Formula  Symmetry  System  Functional  Electronic heat capacity coefficient γ [mJ/(mol K²)]  experiment
HfFe2Al  Fm-3m, No. 225  uniaxial strain ∥ [110]: +2%, transverse dimensions constant  PBEsol+DMFT  26.664  -
TiAl3-type NbGa3  -  -0.8% axial strain in the [001] direction  PBEsol+DMFT  1.804  -
VIrCoAl  F-43m  (110) surface, 4.2 Å film  PBEsol+DMFT  16.468  -
LaNi2P2  I4/mmm, No. 139  -  PBEsol+DMFT  4.850  Sommerfeld coefficient = 7.4 mJ/(mol K²) (at low temperatures, from the heat capacity, on a polycrystal)
Zr2CrAg  P4/mmm, No. 123  -2% biaxial strain parallel to (001)  PBEsol+DMFT  12.488  -
YMoO4  C2/c, No. 15  -  PBEsol+DMFT  41.862  -
TiFe4Zn  F-43m, No. 216  +0.8% biaxial strain parallel to (110)  PBEsol+DMFT  73.32  -
ZrNb2N3  R32, No. 155  -  PBEsol+DMFT  4.902  -
Co2PtNi  I4/mmm  -1% biaxial strain in the (100) plane  PBEsol+DMFT  65.76  -
Ru2PtAl3  Cmmm, No. 65  P = 4.5 GPa  PBEsol+DMFT  3.138  -
orthorhombic Ti3Sn  -  -  PBEsol+DMFT  10.564  -
Ta2Pd (001) surface  P4/nmm, No. 129  9.3 Å thick layer  PBEsol+DMFT  6.972  -
BaIrRhP2  I-4m2  -  PBEsol+DMFT  6.200  -
Ir2Ni12CuAg  Cmmm, No. 65  -  PBEsol+DMFT  143.36  -
ScNi  Pm-3m, No. 221  -  PBEsol+DMFT  2.942  -
Pd2Ni6N  -  (111)-oriented slab, ~8 Å thick, indexed on the ordered crystal's axes, outermost Ni replaced by V  PBEsol+DMFT  51.138  -
LiTiPt2  P4/mmm, No. 123  -  PBEsol+DMFT  5.084  -
Ti4Co7Ni  P2/m, No. 10  P = 10 GPa  PBEsol+DMFT  56.89  -
Be5Ti  P6/mmm, No. 191  -  PBEsol+DMFT  6.282  -
NbRu8  I4/mmm, No. 139  -  PBEsol+DMFT  29.061  -
SrRu2S4O2  C2  +2% biaxial strain in the (001) plane  PBEsol+DMFT  6.966  -
Ti2Co  -  (001)-oriented slab, ~10 Å thick ({100} of the parent cubic lattice), outermost Ti replaced by V  PBEsol+DMFT  33.81  -
CoNi2InSb  P-6m2, No. 187  +1.5% axial strain in the [1-100] direction  PBEsol+DMFT  17.335  -
TiWN2  I4_1/amd, No. 141  -  PBEsol+DMFT  5.164  -